Calculated properties

At the HSE06+D3 level, triclinic ICl3 (iodine trichloride) (P-1) (at 4 GPa) shows a lowest optical phonon at the zone centre (negative if imaginary) of 62.96 cm⁻¹.

At the r2SCAN level, V2Co21B6 (Fm-3m) shows a magnetisation of 1.04 T and a spin polarisation at Fermi level of -33 %.

According to r2SCAN, tetragonal CaPb4Te5 (I4/mmm) has a r2SCAN gap without the coupling of 1.30 eV.

According to HISS, tetragonal GePb3Se4 (P4/mmm) (on the lattice of Pb3SnSe4) has a calculated band gap of 0.79 eV.

According to r2SCAN, YScPtAu (F-43m) has a reflectance (450 nm) of 24 %, a reflectance (550 nm) of 41 %, a reflectance (633 nm) of 54 % and a reflectance (650 nm) of 57 %.

According to r2SCAN+rVV10 shifted to the HSE06 gap, 2H-CrS2 (P63/mmc) has a refractive index at 589 nm (across c) of 5.00 and a refractive index at 589 nm (along c) of 3.61.

At the r2SCAN+rVV10 level, triclinic C18H18Cu3N18Na2O6 (P-1) shows a net magnetic moment of 0.05 μB per atom.

According to PBEsol+D3(BJ), La_Mg⁰ (next to 4 La, 4 Mg and 6 Zn) in rhombohedral La2Mg3Zn3 (R3m) (32-atom cell, from the pure elements) (remark: doubtful: it includes the strain energy of another functional's geometry) has a formation energy of 0.71 eV.

At the N12-SX level, the (100) face of tetragonal CuFSeSr (P4/nmm) (8.0 Å film) shows a calculated smallest direct gap of 2.203 eV. Experimentally, CuFSeSr (P4/nmm) has a band gap of 2.8 eV (film, UV-vis-NIR optical transmission).

According to BEEF-vdW, 2H-vanadium diselenide has a lowest optical phonon at the zone centre (negative if imaginary) of 19.81 cm⁻¹.

At the r2SCAN+SOC level, holes in the valence band of monoclinic BiFO4S (C2/m) shows a highest power factor over relaxation time (300 K) of 17 ×10¹⁰ W/(m K² s), a highest power factor over relaxation time (600 K) of 22 ×10¹⁰ W/(m K² s) and a highest power factor over relaxation time (900 K) of 22 ×10¹⁰ W/(m K² s).

According to HSE06, NaBaFe2F9 (P21/c) has a sizes of the largest moments within atomic spheres (Fe) of 4.07 μB and a sizes of the largest moments within atomic spheres (F) of 0.12 μB.

At the PBEsol+DMFT level, Mo substituting for Cr (9-fold site) in Cr2As (P4/nmm) (1 in 16) shows a largest lasting moment of a d shell in the paramagnet of 3.627 μB and a largest instantaneous moment of a d shell of 3.859 μB.

At the HSE12 level, monoclinic AlAsGa2Se3 (Cm) shows a calculated band gap of 1.58 eV.

At the Eliashberg theory (on r2SCAN's linear response, with PBEsol's spin-orbit correction) level, cubic H6IrLiSc (F-43m) (spin-orbit: if heavy) shows a superconducting temperature by isotropic Eliashberg theory of 6.3 K, a superconducting temperature by anisotropic Eliashberg theory in r2SCAN, with any correction for spin-orbit coupling of 5.4 K, an electron-phonon coupling λ of 0.68, a logarithmic mean energy of the phonons that couple in r2SCAN, with any correction for spin-orbit coupling of 27.8 meV, a Sommerfeld coefficient γ in r2SCAN, with any correction for spin-orbit coupling of 7.67 mJ/(mol K²) and a London penetration depth without defects in r2SCAN, with any correction for spin-orbit coupling of 91 nm.

At the r2SCAN+SOC level, YMgInS4 (Imma) (remark: The undoped crystal's own electrons and holes change the coefficient by 10 μV/K or more up to 10¹⁸ per cm³ at 900 K, and the second set's often at heavier doping and lower temperature too. Those values hang on the gap, and on giving electrons and holes the same relaxation time. r2SCAN usually makes a gap too narrow. HSE06 gives these bands a gap of 1.69 eV) shows a undoped Seebeck coefficient (a, 600 K) of -756 μV/K, a undoped Seebeck coefficient (a, 900 K) of -486 μV/K, a undoped Seebeck coefficient (b, 600 K) of -663 μV/K, a undoped Seebeck coefficient (b, 900 K) of -450 μV/K, a undoped Seebeck coefficient (c, 600 K) of -676 μV/K and a undoped Seebeck coefficient (c, 900 K) of -458 μV/K.

At the r2SCAN+rVV10 with HSE06 band edges level, P42/nmc Zn3P2(100) on Pnma MoO3(100) shows a valence offset (film less substrate) of 2.80 eV and a conduction offset (film less substrate) of 0.769 eV.

According to r2SCAN, tetragonal AlFe3Ni12 (P4/mmm) has a states at the Fermi level of 0.52 per eV per atom.

At the r2SCAN+rVV10 level, δ-cesium lead triiodide shows a rms displacement at 298 K (Cs, a) of 0.184 Å, a rms displacement at 298 K (Cs, b) of 0.172 Å, a rms displacement at 298 K (Cs, c) of 0.174 Å, a rms displacement at 298 K (Pb, a) of 0.161 Å, a rms displacement at 298 K (Pb, b) of 0.142 Å and a rms displacement at 298 K (Pb, c) of 0.157 Å.

At the r2SCAN level, orthorhombic AsO5Ta (Pnma) shows a volume of 15.8 Å³ per atom.

According to SevenNet-0 (machine-learned potential), tetragonal CoCuNi2Pd4 (P4mm) (-1% biaxial strain in the (001) plane) has a volume of 13.5 Å³ per atom.

According to PBEsol, monoclinic Br2INa (C2/m) has a volume of 37.1 Å³ per atom.

According to rev-vdW-DF2, monoclinic O8S2Zr (C2/m) (on the lattice of PtS2O8) has an onset of strong absorption (10 per μm) of 4.264 eV, a reflectance at 589 nm of 9.427 %, a refractive index at 589 nm of 1.886, an extinction coefficient at 589 nm of 0.000, a refractive index at 193 nm of 1.990 and an extinction coefficient at 193 nm of 0.218.

According to r2SCAN, the (100) face of monoclinic F6FeMgSn (C2) (10.5 Å film) has a surface energy of 0.40 J/m².